With r2SCAN, we obtain for defect chalcopyrite CdAl2Se4 (space group I-4) an average electron effective mass of 0.21 m_0.

Calculations on Bi2Pd9Fe (space group #123) with r2SCAN yield a net magnetization of 0.36 μB/atom.

With PBEsol, we obtain for Ni3IrTi4 (space group #166) an elastic tensor component C33 of 266.8 GPa, an elastic tensor component C44 of 20.83 GPa, a Poisson's ratio (Voigt–Reuss–Hill average) of 0.411, a polycrystalline longitudinal sound velocity of 5.264 km/s, an isotropic aggregate VS of 2.049 km/s and a ΘD (elastic) of 290.5 K.

Calculations on Y3Mg2RhIr2Sn (space group Amm2) with r2SCAN yield a second-order elastic constant C11 of 131 GPa, a second-order elastic constant C12 of 90.3 GPa, a second-order elastic constant C13 of 81.7 GPa, a second-order elastic constant C22 of 139 GPa, a second-order elastic constant C23 of 79.0 GPa and a second-order elastic constant C33 of 145 GPa.

With SevenNet-l3i5 (machine-learned potential), we obtain for Rh3CoNb4 (space group #42) a formation enthalpy of -0.30 eV/atom.

Calculations on RhLi2KF6 (space group #15) with r2SCAN yield a DOS effective mass md* of the conduction band of 5.2 m_0, an effective conduction band density of states (300 K) of 3e+20 cm⁻³, an energy separation between the two lowest conduction bands of 0.00 eV, a valence-band density-of-states effective mass of 33 m_0, an effective DOS Nv (T = 300 K) of 4.8e+21 cm⁻³ and an energy offset between the first and second valence bands of 0.00 eV.

Calculations on C4H6O2S4 (space group #2) with r²SCAN+rVV10 yield a V/N of 12.6 Å³/atom. When C4H6O2S4 (P-1) is measured, the volume is 13.15 Å³/atom (123 K, diffraction).

Calculations on ReTlO2F4 (space group #113) with r²SCAN+rVV10 yield an energy above the hull (EAH) of 23 meV per atom, a cohesive energy (E_coh) of 4.57 eV/atom, a density of 5.96 g/cm3 and a formation energy with SOC of -2.086 eV/atom.

Calculations on SrAsF5 (space group #57) with r2SCAN yield a principal EFG component Vzz at the Sr site of 0.60 ×10²¹ V/m², a ηQ(Sr) of 0.80, a modulus of the strontium nuclear quadrupole coupling e²Qq/h of 4.44 MHz, a frequency of the uppermost Sr NQR line of 0.700 MHz, a principal EFG component Vzz at the As site of -20.0 ×10²¹ V/m² and a ηQ(As) of 0.11.

With HSE06, we obtain for AgTeF6 (space group #225) a DOS within ~0.2 eV of EF of 0.162 states/eV per atom.

Calculations on AgInO5As (space group #19) with r²SCAN+rVV10 yield a V/N of 13.4 Å³/atom.

With r2SCAN, we obtain for Cu6Pd2Ge (space group #12) a mean imaginary part of the interband dielectric function from 800 to 2500 nm of 40.